Calculated properties

vdW-DF3-opt1 gives HfIrCu in No. 63 an electronic density of states near the Fermi level (within about 0.2 eV) of 0.555 states/eV per atom.
PBEsol+DMFT gives ordered Mo3Sb0.5As0.5 in No. 200 a max. long-lived d moment (PM state) of 0.065 Bohr magnetons, a maximum equal-time d-shell moment of 1.758 Bohr magnetons and a quasiparticle mass enhancement of 1.109.
DFT (r2SCAN) predicts that Zr3PtB3 in No. 38 has a mean atomic volume of 13.5 Å^3/atom.
PBE0 predicts that tungsten tetraboride in No. 194 has a bulk modulus B0 of 316 GPa. In experiments on WB4 (hexagonal hP10, P63/mmc), the bulk modulus is 262.5 GPa (single crystal, 295 K, single-crystal X-ray diffraction under pressure to 54 GPa).
DFT (r2SCAN) gives MnCoAs in P4/nmm a bulk modulus B0 of 119 GPa.
r²SCAN+rVV10 gives the (0001) facet of Pt2SnO6 in No. 162 a surface energy of 0.21 J/m^2.
r²SCAN+U+rVV10 predicts that NiFeBr6 in C2/m has a magnetization M of 0.00 μB/atom.
DFT (r2SCAN) predicts that Mo3Al2Si4 in No. 5 has an optical absorption per unit volume of a small spherical particle in water between 400 and 700 nm of 6.8 μm²/μm³ and an optical absorption per unit volume of a small spherical particle in water between 700 and 1350 nm of 2.6 μm²/μm³.
DFT (r2SCAN) predicts that Nb5Ni in No. 65 has a nearest-neighbour Nb–Ni distance of 2.72 angstrom and a NN Nb–Nb separation of 2.73 angstrom.
r²SCAN+rVV10 gives the (0 0 1) facet of Sc2Ge in No. 129 (14.8 Å thick) a surface energy of 1.15 J/m^2.
DFT (r2SCAN) predicts that ordered TiGe1.5Si0.5 in No. 51 has a dν/dP of the highest-wavenumber mode of 3.5 cm-1/GPa, a mode Grüneisen parameter γ(ω_max) of 1.36, a lowest mode Grüneisen constant from 50 cm-1 upwards of 1.15 and a bulk modulus of 117 GPa.
r²SCAN+rVV10 gives La2Ni2Se5 in No. 36 a density ρ of 6.55 g/cm^3 and a cohesive energy Ec of 4.94 eV per atom.
DFT (r2SCAN) gives Pd14AgSb in No. 123 a number of electrons in occupied 5p states per Sb atom of 3.0 and a DOS-weighted average of E − EF over occupied Sb 5p states of -4.91 eV.
DFT (r2SCAN) gives ZnAl3 in No. 166 a spectral reflectance R(λ) at 450 nm of 89 %, a spectral reflectance R(λ) at 550 nm of 88 %, a spectral reflectance R(λ) at 633 nm of 85 % and a spectral reflectance R(λ) at 650 nm of 84 %.
DFT (r2SCAN) predicts that Ru5Ir3 in No. 65 has a mean Bader charge on ruthenium atoms of 0.19 e and a mean Bader charge on iridium atoms of -0.31 e.
DFT (r2SCAN) predicts that CeAm5N6 in C2/m has a mean atomic volume of 15.8 Å^3/atom.